When CrSbSe3 (Pnma) is measured, the band gap is 0.7 eV (polycrystal, resistivity against temperature). At the r2SCAN+rVV10 level, CrSbSe<sub>3</sub> (Pnma, #62) shows a calculated energy gap of 0.9 eV.

According to r2SCAN meta-GGA, a (001)-oriented Na<sub>4</sub>UO<sub>5</sub> surface (I4/m, #87) (outermost layer Na<sub>4</sub>UO<sub>5</sub>, subsurface Na<sub>4</sub>UO<sub>5</sub>) has an energy separation of unfilled surface states below the conduction-band bottom of 0.25 eV and a tensile surface stress τ averaged over in-plane directions of 1.1 N/m.

At the DFT (PBEsol) level, In<sub>Zn</sub> in MgSc<sub>4</sub>ZnO<sub>8</sub> (R3m, #160) (1 in 4) shows a substitutional energy of 1.5 eV.

At the HSE06 hybrid DFT level, PbFe<sub>3</sub>O(PO<sub>4</sub>)<sub>3</sub> (P2<sub>1</sub>/m, #11) shows a magnitude of the largest Fe magnetic moment within atomic spheres of 4.07 Bohr magnetons and a magnitude of the largest O magnetic moment within atomic spheres of 0.13 Bohr magnetons.

According to r2SCAN meta-GGA, In<sub>6</sub>SbO<sub>12</sub> (R-3, #148) has a d ln M/d ln V of 0.21 and a bulk modulus of 170 GPa.

At the r2SCAN meta-GGA level, Zr<sub>3</sub>Ir<sub>2</sub>PdZn<sub>2</sub>Al (Amm2, #38) shows a cell volume per atom of 17 Å^3/atom.

According to r2SCAN+U shifted to the HSE06 gap, Ba3ZnMo2O9 (C2) has a calculated E<sub>onset</sub> − E<sub>g</sub> of 0.60 eV, a direct optical absorption onset E<sub>onset</sub> at 10 μm⁻¹ of 1.95 eV, a direct optical absorption coefficient α at λ = 589 nm of 28 per μm and a maximum theoretical PV efficiency for a 0.5-micrometer-thick absorber (direct absorption only) of 13.6 %.

According to HSE06 hybrid DFT, Ruddlesden-Popper Sr<sub>3</sub>Co<sub>2</sub>O<sub>7</sub> has a calculated energy gap for one spin direction of 1.71 eV.

According to DFT (PBEsol), V<sub>2</sub>Ni<sub>2</sub>GeSi (P4mm, #99) has a (ρλ)_ab of 15.10 10⁻¹⁶ Ω m², a ρλ figure of merit for c-axis transport of 7.061 10⁻¹⁶ Ω m², a ν<sub>H</sub> of 0.331, a speed of sound (longitudinal, polycrystalline) of 6.485 km s⁻¹, a transverse sound velocity v<sub>t</sub> of the polycrystalline aggregate of 3.258 km s⁻¹ and an elastic Debye temperature θ<sub>D</sub> of 470.4 K.

According to r2SCAN meta-GGA, VMn<sub>4</sub>Co<sub>10</sub>Ga<sub>5</sub> (R-3m, #166) has a mean Bader atomic volume of vanadium of 9.4 Å3, a mean Bader atomic volume of manganese of 10.5 Å3, a mean Bader atomic volume of cobalt of 12.2 Å3 and a mean Bader atomic volume of gallium of 11.8 Å3.

At the r2SCAN+SOC level, holes in GaVO4 (C2/m) shows a maximum power factor divided by relaxation time at 300 K of 18 ×10¹⁰ W/(m K² s), a maximum power factor divided by relaxation time at 600 K of 33 ×10¹⁰ W/(m K² s) and a maximum power factor divided by relaxation time at 900 K of 43 ×10¹⁰ W/(m K² s).

According to HSE06+SOC, HfGeTe (P4/nmm, #129) has a Seebeck coefficient at zero doping and 900 K with 1/τ(E) ∝ DOS(E) of 16 μV K⁻¹.

At the r2SCAN+U level, Mg<sub>8</sub>Mn<sub>3</sub>O<sub>11</sub> (R-3m, #166) shows a shear modulus of 110 GPa, an elastic modulus (E) of 270 GPa, a Poisson's ratio of 0.23, a ρ of 4.14 g/cm^3, a bulk modulus of 164 GPa and an elastic anisotropy index Aᵁ of 0.17.

Experiment gives unstrained TaCr2 (P63/mmc) a volume of 14.11 Å³/atom (diffraction). According to HSE06 hybrid DFT, cubic Laves phase TaCr<sub>2</sub> (+0.75% biaxial strain in the (111) plane) has a cell volume per atom of 14 Å^3/atom.

At the r2SCAN+SOC level, holes in CaY<sub>2</sub>F<sub>8</sub> (Fmm2, #42) (remark: The holes are so heavy that they may hop rather than move in bands, which the calculation assumes) shows an absolute Seebeck coefficient S(T = 300 K) at doping level N = 1e+18 cm⁻³ of 807 μV K⁻¹, an absolute Seebeck coefficient S(T = 300 K) at doping level N = 1e+19 cm⁻³ of 608 μV K⁻¹, an absolute Seebeck coefficient S(T = 300 K) at doping level N = 1e+20 cm⁻³ of 410 μV K⁻¹ and an absolute Seebeck coefficient S(T = 300 K) at doping level N = 1e+21 cm⁻³ of 210 μV K⁻¹.

According to r2SCAN meta-GGA, TiAu<sub>4</sub>Al (C2/m, #12) has an interband ε<sub>2</sub> averaged over 800–2500 nm of 29.

In experiments on NaB(OH)4 (P21/c), the volume is 8.88 Å³/atom (diffraction). According to r2SCAN+rVV10, NaB(OH)4 (P21/c) has a cell volume per atom of 8 Å^3/atom.

At the r2SCAN meta-GGA level, Nb2MoRu (P4/mmm) shows an ε<sub>1</sub> at 633 nm of -8.7 and an ε<sub>2</sub> at 633 nm of 39.

According to SOGGA11-X, InGa<sub>4</sub>P<sub>5</sub> (I-4m2, #119) has a calculated min. direct gap of 3.970 eV.

As measured, unstrained MgTiO3 (R-3) has a volume of 10.25 Å³/atom (diffraction). According to DFT (PBEsol), geikielite (MgTiO<sub>3</sub>) (R-3, #148) (+3% biaxial strain in the (11-20) plane) has a cell volume per atom of 11 Å^3/atom.

At the r2SCAN meta-GGA level, YScPd2Ga2 (P-3m1) shows a reflectance dip wavelength of 490 nm and a R<sub>min</sub> at the reflectivity dip of 39 %.

At the r2SCAN+rVV10 level, Cs<sub>3</sub>Pb<sub>2</sub>NpSe<sub>6</sub> (C2/m, #12) shows a shortest Np–Se bond length of 2.81 Å, a shortest Pb–Se bond length of 3.04 Å and a shortest Cs–Se bond length of 3.53 Å.

At the strained cells' stresses (r2SCAN) level, BaGe<sub>2</sub>As<sub>2</sub> (P4<sub>2</sub>mc, #105) (temperature: 300, bands: hse06, carriers: electrons, doping: 19) shows a longitudinal (P-wave) modulus fed into AMSET of 91 GPa.

According to r2SCAN meta-GGA, PdPt10In6 (C2/m) has a ρ × λ (worst axis) of 26.6 ×10⁻¹⁶ Ω m².

At the r2SCAN meta-GGA level, melt-quenched amorphous HfO<sub>2</sub>-Al<sub>2</sub>O<sub>3</sub>-SiO<sub>2</sub> (molar ratio 56.3:19.8:24) (remark: a learned potential made the glass) shows a static dielectric constant of 11.925.

According to r2SCAN+U+rVV10, MgGeTeO6 (P42nm) has an E<sub>f</sub> of -1.9 eV/atom.

At the r2SCAN meta-GGA level, Ta<sub>3</sub>Zn (Fm-3m, #225) shows a calculated energy gap of 0.0 eV.

According to r2SCAN meta-GGA, Ba<sub>2</sub>AmSbO<sub>6</sub> (R-3, #148) has a formation energy relative to the convex hull of 0.0 meV/atom, a crystal binding energy relative to isolated atoms of 5.33 eV/atom, a ρ of 7.78 g/cm^3 and a ΔH<sub>f</sub> (incl. SOC) of -2.752 eV/atom.

As measured, ZnSb (Pbca) has a band gap of 0.56 eV. According to r2SCAN+SOC, orthorhombic ZnSb (Pbca, #61) has an E<sub>g</sub> (r2SCAN+SOC) of 0.34 eV.

At the r2SCAN+rVV10 level, Pm-3m ScRh3(110) on Pnma Sb2S3(100) (remark: this method failed a lab check: work of separation) shows a W<sub>sep</sub> of 2.64 J m-2.

According to r2SCAN meta-GGA, Sc<sub>2</sub>Hf<sub>3</sub>N<sub>4</sub> (P-3m1, #164) has an E<sub>f</sub> of -1.9 eV/atom.

According to r2SCAN+SOC, holes in CrN<sub>2</sub> (P-6m2, #187) (remark: The undoped crystal's own electrons and holes change the coefficient by 10 μV/K or more up to 10¹⁸ per cm³ at 600 K and up to 10¹⁹ at 900 K, and the second set's often at heavier doping and lower temperature too. Those values hang on the gap, and on giving electrons and holes the same relaxation time. r2SCAN usually makes a gap too narrow. HSE06 gives these bands a gap of 0.47 eV) has a maximum PF/τ at 600 K with a Seebeck coefficient of at least 100 μV/K in magnitude of 19 ×10¹⁰ W/(m K² s).